First-principles data

Within DFT (r2SCAN), YSc₃P₄ (Cmmm) is found to have a volume per atom of 20 A^3/atom. ZrTi₇N₄ (Amm2) (+2.4% uniaxial strain along [100]) was studied in PET-OMat-S (machine-learned potential), where its volume per atom equals 13 A^3/atom. PrAuSn (P6₃mc) was studied in DFT (r2SCAN), where its volume per atom equals 25 A^3/atom. Within DFT (PBEsol), Mg₂NiAu (Fm-3m) is found to have a volume per atom of 15 A^3/atom. La₂Cu₂Zn (Cmmm) was studied in DFT (r2SCAN), where its volume per atom equals 23 A^3/atom. FeTa₃(PO₄)₆ (R3) was studied in r2SCAN+U, where its volume per atom equals 14 A^3/atom. LaPt4Ga (Cmmm) was studied in DFT (r2SCAN), where its volume per atom equals 18 A^3/atom. Dy2O3 (Ia-3) was studied in r2SCAN+rVV10, where its volume per atom equals 15 A^3/atom. In experiments on it, the volume is 15.01 Å³/atom (diffraction). TaNb₃N₄ (P2₁/m) (at 3 GPa) was studied in DFT (PBEsol), where its volume per atom equals 10 A^3/atom. IrAl₈ (I4/mmm) (at 5 GPa) was studied in PET-OMat-S (machine-learned potential), where its volume per atom equals 15 A^3/atom. BaSrIrNiO₆ (F-43m) was studied in AM05, where its volume per atom equals 12 A^3/atom. Within rVV10, CoC₂N₂S₂ (C2/m) (remark: doubtful) is found to have a volume per atom of 15 A^3/atom. Experiment gives CoC2N2S2 (C2/m) a volume of 16.72 Å³/atom (300 K, diffraction). C₂N₂S₂Se (Pnma) (at 1.5 GPa) was studied in rVV10, where its volume per atom equals 18 A^3/atom. In the lab, C2N2S2Se (Pnma) at ambient pressure shows a volume of 20.39 Å³/atom (diffraction). Within DFT (r2SCAN), BaSr₃O₃ (R3m) is found to have a volume per atom of 28 A^3/atom. GdFe₃(BO₃)₄ (R32) was studied in LAK, where its volume per atom equals 10 A^3/atom. When GdFe3(BO3)4 (R32) is measured, the volume is 9.87 Å³/atom (297 K, diffraction). Pd₂SbTe (P-6m2) was studied in DFT (r2SCAN), where its volume per atom equals 21 A^3/atom. Within PET-OMat-S (machine-learned potential), CsRb₂Au₃ (P4/mmm) is found to have a volume per atom of 38 A^3/atom. Within DFT-LDA, KIF (I4/mmm) is found to have a volume per atom of 25 A^3/atom. Within EAM (force field), Co₂Cu₃AgAl₄ (Amm2) is found to have a volume per atom of 14 A^3/atom. Within DFT (r2SCAN), V₅WMo₆ (Immm) is found to have a volume per atom of 15 A^3/atom. Within DFT (PBEsol), BaYZn (P4/mmm) is found to have a volume per atom of 31 A^3/atom. Within MACE-MPA-0 (machine-learned potential), Na₂YScTe₄ (P2/m) is found to have a volume per atom of 31 A^3/atom. BaSnO₃ (R-3) (at 15 GPa) was studied in PET-OMat-S (machine-learned potential) (remark: doubtful: the cell isn't fully relaxed), where its volume per atom equals 15 A^3/atom. When BaSnO3 (Pm-3m) at ambient pressure is measured, the volume is 13.87 Å³/atom (diffraction). L12 PdCu3 (Pm-3m) (+2% uniaxial strain along [001]) was studied in EAM (force field), where its volume per atom equals 13 A^3/atom. In experiments on unstrained PdCu3 (Pm-3m), the volume is 12.56 Å³/atom (diffraction).